Simulation summary

r²SCAN gives Ti$_6$WB$_2$ (Cmmm, orthorhombic) a net moment of 0.0 μB per atom.
r²SCAN predicts that YCuSb2 (P4/nmm) has a net moment of 0.0 μB per atom.
r2SCAN+rVV10 predicts that Li2CuP (P63/mmc) has a net moment of 0.0 μB per atom.
HSEsol gives LiBeAs (P4/nmm, tetragonal) a net moment of 0.0 μB per atom.
r2SCAN+rVV10 predicts that Ir$_2$Pt$_2$Be$_5$ (I4/mmm, tetragonal) has a net moment of 0.0 μB per atom.
PBEsol gives TaMn2Al (Fm-3m) a net moment of 0.5 μB per atom.
r²SCAN predicts that LiLa$_2$Sn$_4$ (Amm2, orthorhombic) has a net moment of 0.0 μB per atom.
r²SCAN predicts that Ba$_3$OsON$_4$ (I4/mcm, tetragonal) has a net moment of 0.0 μB per atom.
r2SCAN+U gives SrCoO$_3$ (I4/mmm, tetragonal) a net moment of 0.6 μB per atom. Measurements on SrCoO3 (cubic perovskite, Pm-3m) find a saturation moment per atom of 0.5 μB.
r²SCAN gives PtIn (P6/mmm, hexagonal) a net moment of 0.0 μB per atom.
r²SCAN predicts that MgWO$_4$ (P$\bar{1}$, triclinic) has a net moment of 0.0 μB per atom.
r2SCAN+rVV10 gives K3AgS2 (Ibam) a net moment of 0.0 μB per atom.
r2SCAN+rVV10 gives K$_2$Tl$_8$Se$_5$ (P1, triclinic) a net moment of 0.0 μB per atom.
r2SCAN+rVV10 gives Mg$_2$BC (P6$_3$/mmc, hexagonal) a net moment of 0.0 μB per atom.
r²SCAN predicts that LaCdAl$_2$ (Cmcm, orthorhombic) has a net moment of 0.0 μB per atom.
r²SCAN predicts that IrCu3Al4 (Im-3m) has a net moment of 0.0 μB per atom.
PBE predicts that TiS$_2$ (Pa$\bar{3}$, cubic) has a net moment of 0.0 μB per atom.
r2SCAN+rVV10 gives RbNaPb$_2$Se$_3$ (C2, monoclinic) a net moment of 0.0 μB per atom.
r2SCAN+rVV10 gives YGaS$_2$ (R$\bar{3}$m, rhombohedral) a net moment of 0.0 μB per atom.
r²SCAN gives Hf$_2$Ge$_3$Te (Cmcm, orthorhombic) a net moment of 0.0 μB per atom.
r2SCAN+rVV10 predicts that AgCrSe$_2$ (R3m, rhombohedral) has a net moment of 0.0 μB per atom. When it is measured, the saturation moment per atom is 0.7 μB (hexagonal delafossite-type, polar R3m, single crystal, in a saturating field, pulsed-field magnetization).
r²SCAN predicts that SiICl (C2/m) has a net moment of 0.0 μB per atom.
r²SCAN predicts that LiMoZn6 (Fm-3m) has a net moment of 0.0 μB per atom.
r2SCAN+rVV10 gives Zr3AlN (Cmcm) a net moment of 0.0 μB per atom.
r2SCAN+rVV10 predicts that Rb$_2$TiN$_2$ (Ibam, orthorhombic) has a net moment of 0.0 μB per atom.
PBE predicts that Ho3Mg3RhAu2 (P-62m) (remark: 4f moments left out) has a net moment of 0.0 μB per atom.
r2SCAN+rVV10 predicts that Rb$_4$SnSbI$_3$ (P3m1, trigonal) has a net moment of 0.0 μB per atom.
r²SCAN predicts that LaLu$_2$BiO$_6$ (Pmc2$_1$, orthorhombic) has a net moment of 0.0 μB per atom.
r²SCAN gives double perovskite Ba$_2$ScNbO$_6$ a net moment of 0.0 μB per atom.
r2SCAN+rVV10 gives Cd$_3$MnS$_4$ (P3m1, trigonal) a net moment of 0.0 μB per atom.
r2SCAN+rVV10 predicts that Mg$_4$Rh$_2$ZnSn (P$\bar{4}$m2, tetragonal) has a net moment of 0.0 μB per atom.
r2SCAN+rVV10 gives Cs$_4$Sn$_2$(O$_2$)F$_{10}$ (C2/m, monoclinic) a net moment of 0.0 μB per atom.